- Ba6Bi2SbAs (space group P21/c): hybrid DFT (HSE06) calculated smallest valence-to-conduction band separation at the same k-point 1.13 eV, calculated band gap with SOC 0.88 eV, calculated Eg^dir (with SOC) 0.88 eV
- orthorhombic germanium(II) sulfide: r2SCANh calculated smallest valence-to-conduction band separation at the same k-point 1.79 eV; vs expt.: smallest direct gap = 1.6 eV (single crystal, room-temperature absorption)
- LiFeSiO4 (space group Pna2_1): hybrid DFT (HSE06) calculated smallest valence-to-conduction band separation at the same k-point 4.41 eV
- AlTa2O6 (space group P4_2/mnm): hybrid DFT (HSE06) calculated smallest valence-to-conduction band separation at the same k-point 1.54 eV
- C14H12O5 (space group P-1): hybrid DFT (HSE06) calculated smallest valence-to-conduction band separation at the same k-point 3.61 eV, calculated band gap with SOC 3.56 eV
- Rb5Li6B11O22 (space group C2), on the r2SCAN structure: hybrid DFT (HSE06) calculated smallest valence-to-conduction band separation at the same k-point 6.25 eV
- Ba3IrO6 (space group P4/mnc): hybrid DFT (HSE06) calculated smallest valence-to-conduction band separation at the same k-point 1.96 eV
- LiCdInSe3 (space group Cm): hybrid DFT (HSE06) calculated smallest valence-to-conduction band separation at the same k-point 2.04 eV, calculated band gap with SOC 1.96 eV
- Hg2ZnS3 (space group P3m1): hybrid DFT (HSE06) calculated smallest valence-to-conduction band separation at the same k-point 0.97 eV, calculated band gap with SOC 0.96 eV, calculated Eg^dir (with SOC) 0.96 eV
- Gd[B(OH)4](SO4)·2H2O (space group P2_1/m): hybrid DFT (HSE06) calculated smallest valence-to-conduction band separation at the same k-point 7.57 eV
- Cu2InGaTe4 (space group I-42m): r2SCAN+rVV10 calculated smallest valence-to-conduction band separation at the same k-point 0.33 eV, calculated band gap with SOC 0.12 eV; vs expt.: Cu2InGaTe4 (alloy, I-42d): band gap = 1.27 eV (film, optical absorption)
- Ba5Os2O9Br2 (space group P63/mmc): DFT (r2SCAN) calculated smallest valence-to-conduction band separation at the same k-point 1.38 eV, calculated band gap with SOC 1.03 eV